revTPSS predicts that Ag5Zn4Al (space group P4/mmm) has an average volume per atom of 15.2 Å3/atom. In experiments on SiS2 (Ibam), the volume is 24.96 Å³/atom (diffraction). MS2 predicts that orthorhombic SiS2 (space group Ibam) has an average volume per atom of 28.4 Å3/atom.